First-principles data

Na6NiO4 in Cc was studied in r2SCAN+U, where its energy separation between the spin-up and spin-down valence band maxima equals 0.37 eV and its width of the fully spin-polarized energy window above the CBM equals 0.09 eV.
Within r2SCAN, F10RbY3 in Fm-3m is found to have a band center of the strongest IR absorption of 291 cm-1, an absolute infrared intensity of the most intense band of 1173 km/mol, a total integrated IR intensity of 4141 km/mol and a highest longitudinal-optic (LO) polar mode frequency of 543 cm-1.
Within r2SCAN, BaSn3Zn4 in P4/mmm is found to have an electronic DOS at the Fermi energy of 0.30 per eV per atom.
CsTe2U in P63/mmc was studied in r2SCAN+rVV10, where its zz component of the Cs electric-field-gradient tensor in its principal axis system equals -9.51 ×10²¹ V/m², its EFG asymmetry parameter η at the Cs site equals 0.00, its magnitude of the Cs quadrupole coupling constant equals 0.789 MHz, its highest zero-field quadrupole resonance frequency of the Cs nuclei equals 0.169 MHz, its zz component of the Te electric-field-gradient tensor in its principal axis system equals -0.104 ×10²¹ V/m² and its EFG asymmetry parameter η at the Te site equals 0.00.
TiPtGe(100) (F-43m) covered by NbPd3(001) (I4/mmm) was studied in r2SCAN+rVV10, where its shortest interatomic distance across the interface equals 2.58 Å and its interface dipole barrier equals 0.25 eV.
Ba2CdPaS5 in Cmc21 was studied in r2SCAN+rVV10, where its zz component of the Cd electric-field-gradient tensor in its principal axis system equals 17.9 ×10²¹ V/m² and its EFG asymmetry parameter η at the Cd site equals 0.41.
As7Ca2Mn12 in P-6 was studied in HSE06, where its computed band gap Eg equals 0.00 eV.
Within r2SCAN, K2C2O4 in Pbam is found to have a specific heat cv at 298 K of 0.815 kJ/(kg K).
Within r2SCAN, NaBa4Sb3O12 in Im-3m is found to have a ΔHf of -2.37 eV per atom.
Mg3Zn4Zr in P4/mmm was studied in r2SCAN, where its width of the hyperbolic region equals 0.00 eV and its interband ε2 averaged over 800–2500 nm equals 33.
As on S's site in anorpiment (As2S3) in P-1 (site 2i at 0.5 0.12 0.76) was studied in r2SCAN+rVV10 with HSE06 band edges, where its charge-state transition level (1+/0) referenced to the VBM equals 0.76 eV, its charge-state transition level (1+/0) under the CBM equals 1.88 eV, its charge-state transition level (0/1−) referenced to the VBM equals 1.43 eV and its charge-state transition level (0/1−) under the CBM equals 1.21 eV.
Within PBEsol, AsBeLi in P4/nmm is found to have a lowest q = 0 optical phonon frequency ν_opt (minus sign if imaginary) of 113.2 cm-1, an average lattice thermal conductivity at 300 K of 9.969 W/(m K), an in-plane (⊥ c) lattice thermal conductivity at 300 K of 12.41 W/(m K), a lattice thermal conductivity parallel to c (300 K) of 5.084 W/(m K) and an average lattice thermal conductivity of the isotopically pure crystal at 300 K of 9.991 W/(m K).
Within r2SCAN, O5STi in Pna21 is found to have a volume of 13.3 A^3/atom. Experiment gives O5STi (Pnma) a volume of 12.95 Å³/atom (298 K, diffraction).
Ba2P3Si in Cmce was studied in r2SCAN+rVV10, where its n(Ba 5p) per atom summed over filled states equals 6.0, its centroid of the occupied Ba 5p PDOS (EF = 0) equals -12.61 eV, its n(Si 3p) per atom summed over filled states equals 2.5, its n(P 3p) per atom summed over filled states equals 4.3 and its centroid of the occupied P 3p PDOS (EF = 0) equals -1.62 eV.
Y2MgZn7 in P-4m2 was studied in r2SCAN, where its bulk modulus equals 76 GPa.
Within r2SCAN, Ge4La2Pt3Sc in P-4m2 is found to have a reflectivity at 450 nm of 47 %, a reflectivity at 550 nm of 44 %, a reflectivity at 633 nm of 49 % and a reflectivity at 650 nm of 51 %.
Ti2CrGe2 in P4/mbm was studied in r2SCAN, where its zz component of the Ti electric-field-gradient tensor in its principal axis system equals 1.69 ×10²¹ V/m², its EFG asymmetry parameter η at the Ti site equals 0.11, its magnitude of the Ti quadrupole coupling constant equals 10.1 MHz, its highest zero-field quadrupole resonance frequency of the Ti nuclei equals 2.16 MHz, its zz component of the Cr electric-field-gradient tensor in its principal axis system equals -1.46 ×10²¹ V/m² and its EFG asymmetry parameter η at the Cr site equals 0.00.
Within r2SCAN+rVV10, Rb2AgPS4 in P-1 (at 300 K) is found to have a κ_lat of 0.50 W/(m K), an isotopically pure κph of 0.50 W/(m K), a lattice thermal conductivity κL for 100 nm grains of 0.43 W/(m K), a thermal diffusivity of the lattice of 0.36 mm²/s, an isochoric heat capacity Cv of 1.40 MJ/(m³ K) and a heat-capacity-weighted anharmonic phonon linewidth as a percentage of frequency of 7.2.
AuCaIn6 in P4/mmm was studied in r2SCAN, where its Ca 3d partial density of states at the Fermi level per eV per Ca atom equals 0.19, its Au 5d partial density of states at the Fermi level per eV per Au atom equals 0.048, its In 5s partial density of states at the Fermi level per eV per In atom equals 0.075 and its In 5p partial density of states at the Fermi level per eV per In atom equals 0.24.
Within r2SCAN with HSE06 band edges, Na on the Y site in bixbyite O3Y2 (site 8a at 0 0 0) (remark: further charges may be stable) is found to have a charge-state transition level (1−/2−) referenced to the VBM of 1.52 eV and a charge-state transition level (1−/2−) under the CBM of 4.13 eV.
Within r2SCAN, In3Sr2Zn2 in Cmcm is found to have a n(Zn 3d) per atom summed over filled states of 10, a centroid of the occupied Zn 3d PDOS (EF = 0) of -7.28 eV, a n(In 5s) per atom summed over filled states of 1.4, a centroid of the occupied In 5s PDOS (EF = 0) of -5.47 eV, a n(In 5p) per atom summed over filled states of 3.0 and a centroid of the occupied In 5p PDOS (EF = 0) of -1.79 eV.
Within r2SCAN, YAuAl2 in Cmcm is found to have a free-carrier plasma energy without interband screening of 3.63 eV, a minimum unscreened ħω_p over polarizations of 3.49 eV, a lowest-energy plasmon of 14.42 eV, a solar absorptance of an opaque sample of 45 %, a fraction of daylight transmitted by a 10-nm-thick film of 16 % and a width of the hyperbolic region of 0.00 eV.
Within r2SCAN, CrTa3 in Immm is found to have a zz component of the Cr electric-field-gradient tensor in its principal axis system of -0.71 ×10²¹ V/m², an EFG asymmetry parameter η at the Cr site of 0.95, a magnitude of the Cr quadrupole coupling constant of 2.56 MHz and a highest zero-field quadrupole resonance frequency of the Cr nuclei of 1.46 MHz.
Mg on La's site in tetragonal LaOF in P4/nmm (in the growth that favours it most) was studied in r2SCAN with HSE06 band edges (remark: further charges may be stable), where its formation energy E_f of the defect with charge 0 for a Fermi level at the top of the valence band equals 2.65 eV and its formation energy E_f of the defect with charge -1 for a Fermi level at the top of the valence band equals 3.92 eV.